## LiFeCl$_{4}$ in I$\bar{4}$, #82
PBEsol results
elastic constant C33: 9.97 GPa
elastic constant C44: 4.15 GPa
largest spin moment on one atom: 3.693 μB
Poisson's ratio (Hill average): 0.228
longitudinal speed of sound in a polycrystal: 1.891 km/s
transverse speed of sound in a polycrystal: 1.122 km/s

## zinc-blende copper iodide
r²SCAN results
elastic constant C33: 55.9 GPa
elastic constant C44: 22.8 GPa
elastic constant C66: 22.8 GPa
experiment: C44 = 18.2 GPa (sphalerite)

## Hf$_{3}$ZrBi$_{2}$P$_{2}$ in P3m1, #156
r²SCAN results
elastic constant C33: 200.3 GPa
elastic constant C44: 103.7 GPa
Poisson's ratio (Hill average): 0.256
longitudinal speed of sound in a polycrystal: 4.428 km/s
transverse speed of sound in a polycrystal: 2.538 km/s
elastic Debye temperature: 302.1 K

## Ca$_{2}$ZnNSb in P4/mmm, #123
PBEsol results
elastic constant C33: 137.6 GPa
elastic constant C44: 61.26 GPa
Poisson's ratio (Hill average): 0.219
longitudinal speed of sound in a polycrystal: 5.315 km/s
transverse speed of sound in a polycrystal: 3.189 km/s
elastic Debye temperature: 390.3 K

## SrCaAu2Sn2 in P-3m1
PBEsol results
elastic constant C33: 71.75 GPa
elastic constant C44: 26.99 GPa
Drude plasma energy (mean over directions): 3.722 eV
Drude plasma energy (in the basal plane): 3.858 eV
Drude plasma energy (along c): 3.432 eV
resistivity times mean free path, ρλ (mean over directions): 24.67 10⁻¹⁶ Ω m²

## bcc sodium
LAK results
elastic constant C33: 8.7 GPa
elastic constant C44: 6.2 GPa
elastic constant C66: 6.2 GPa
experiment: C44 = 4.2 GPa (cubic, single crystal, 298 K, adiabatic)

## WTaTiC3 in P-6
HISS results
elastic constant C33: 863.5 GPa
elastic constant C44: 84.91 GPa
Poisson's ratio (Hill average): 0.309
longitudinal speed of sound in a polycrystal: 6.619 km/s
transverse speed of sound in a polycrystal: 3.481 km/s
elastic Debye temperature: 526.1 K

## TaGeSe$_{2}$ in P6$_{3}$/mmc, #194
PBEsol results
elastic constant C33: 193.8 GPa
elastic constant C44: 11.52 GPa
Poisson's ratio (Hill average): 0.310
longitudinal speed of sound in a polycrystal: 3.793 km/s
transverse speed of sound in a polycrystal: 1.990 km/s
elastic Debye temperature: 238.9 K

## Ti3Cu2 in I4/mmm
optPBE-vdW results
elastic constant C33: 154.6 GPa
elastic constant C44: 79.83 GPa
Poisson's ratio (Hill average): 0.314
longitudinal speed of sound in a polycrystal: 5.645 km/s
transverse speed of sound in a polycrystal: 2.938 km/s
elastic Debye temperature: 396.2 K
experiment: Cu0.4Ti0.6 (alloy, amorphous): Debye temperature = 306 K (calorimetric, melt-spun ribbon, from low-temperature T^3 term, pulse calorimetry)

## dolomite calcium magnesium carbonate
revTPSS results
elastic constant C33: 106 GPa
elastic constant C44: 39.8 GPa
elastic constant C66: 65.6 GPa
experiment: C33 = 113 GPa (dolomite, 298 K), C44 = 39.1 GPa (Brillouin scattering)

## Ta$_{4}$Nb$_{4}$Mo in I4/mmm, #139
PBEsol results
elastic constant C33: 305.1 GPa
elastic constant C44: 37.91 GPa
Poisson's ratio (Hill average): 0.386
longitudinal speed of sound in a polycrystal: 4.606 km/s
transverse speed of sound in a polycrystal: 1.987 km/s
elastic Debye temperature: 258.5 K

## LiTlO in R-3m
LDA results
elastic constant C33: 62.77 GPa
elastic constant C44: 20.56 GPa
Poisson's ratio (Hill average): 0.262